Simulation summary

When HgMoO4 (C2/c) (+0.8% uniaxial strain along [100]) is calculated with r2SCAN meta-GGA, the lattice constant b is 6.091 Å, the lattice constant c is 5.130 Å, the density is 7.255 g/cm³, the mean distance to the nearest neighbour is 1.848 Å, the shortest distance from O to its first shell of neighbours is 1.722 Å and the longest distance from O to its first shell of neighbours is 2.395 Å. Experiment gives HgMoO4 (C2/c) a = 11.282, b = 6.055, c = 5.154 Å (structure determination, on the paper's own axes).